Simulation summary

ordered TiGe0.75Si0.25 in P21/m by r²SCAN (remark: metallic, and in good metals electrons carry most of the heat) → κe (Wiedemann–Franz, 300 K) 24 W/(m·K), bulk/shear modulus ratio 1.66, speed of sound (longitudinal) 6.61 km/s, vt 3.82 km/s, mean sound speed 4.24 km/s, θ_Debye 505 K, κph,min 1.3 W/(m·K)
rocksalt PaAs by r²SCAN (remark: metallic, and in good metals electrons carry most of the heat) → electronic thermal conductivity at 300 K from the Wiedemann–Franz law (PBEsol+SOC) 53 W/(m·K), bulk/shear modulus ratio 1.93, speed of sound (longitudinal) 4.45 km/s, vt 2.46 km/s, mean sound speed 2.74 km/s, θ_Debye 283 K, κph,min 0.62 W/(m·K)
LaPdCu4 in F-43m by r²SCAN (remark: metallic, and in good metals electrons carry most of the heat) → κe (Wiedemann–Franz, 300 K) 23 W/(m·K), bulk/shear modulus ratio 2.94, speed of sound (longitudinal) 4.32 km/s, vt 2.09 km/s, mean sound speed 2.35 km/s, θ_Debye 281 K, κph,min 0.76 W/(m·K)
TaNi6Zn in P-6m2 by r²SCAN (remark: metallic, and in good metals electrons carry most of the heat) → κe (Wiedemann–Franz, 300 K) 28 W/(m·K), bulk/shear modulus ratio 2.71, speed of sound (longitudinal) 5.50 km/s, vt 2.73 km/s, mean sound speed 3.07 km/s, θ_Debye 404 K, κph,min 1.2 W/(m·K)
Sc2NiZn3 in R-3m by r²SCAN (remark: metallic, and in good metals electrons carry most of the heat) → κe (Wiedemann–Franz, 300 K) 29 W/(m·K), bulk/shear modulus ratio 1.83, speed of sound (longitudinal) 5.48 km/s, vt 3.08 km/s, mean sound speed 3.43 km/s, θ_Debye 408 K, κph,min 1.0 W/(m·K)
HoPt2Si in Pnma by r²SCAN (remark: metallic, and in good metals electrons carry most of the heat) → κe (Wiedemann–Franz, 300 K) 12 W/(m·K), bulk/shear modulus ratio 2.74, speed of sound (longitudinal) 4.15 km/s, vt 2.06 km/s, mean sound speed 2.31 km/s, θ_Debye 266 K, κph,min 0.69 W/(m·K)
V2AlC MAX phase in P63/mmc by r²SCAN (remark: metallic, and in good metals electrons carry most of the heat) → κe (Wiedemann–Franz, 300 K) 40 W/(m·K), bulk/shear modulus ratio 1.34, speed of sound (longitudinal) 8.66 km/s, vt 5.29 km/s, mean sound speed 5.84 km/s, θ_Debye 764 K, κph,min 2.1 W/(m·K) [experiment: longitudinal speed of sound 7.989 km/s (polycrystal, ultrasonic speeds of sound), transverse speed of sound 4.913 km/s (polycrystal, ultrasonic speeds of sound), Debye temperature 658 K (211 MAX phase, calorimetric)]
V5B6 in Cmmm by r²SCAN (remark: metallic, and in good metals electrons carry most of the heat) → κe (Wiedemann–Franz, 300 K) 58 W/(m·K), bulk/shear modulus ratio 1.17, speed of sound (longitudinal) 10.6 km/s, vt 6.68 km/s, mean sound speed 7.34 km/s, θ_Debye 1066 K, κph,min 3.2 W/(m·K)